We ran r2SCAN on the neutral Va_Zn defect (next to 2 Se and 2 Te) in orthorhombic HgZn3SeTe3 (Amm2) (supercell size: 32 atoms) and found that its theoretical largest eigenvalue gap in the neighborhood of the Fermi level is 1.074 eV and its theoretical highest occupied to lowest unoccupied eigenvalue gap is 0.000 eV.

When Sb4O5Cl2 (P21/c) is calculated with HSE06, the theoretical largest eigenvalue gap in the neighborhood of the Fermi level is 3.727 eV and the theoretical highest occupied to lowest unoccupied eigenvalue gap is 3.727 eV. When it is measured, the band gap is 3.36 eV (monoclinic, powder, UV-vis diffuse reflectance).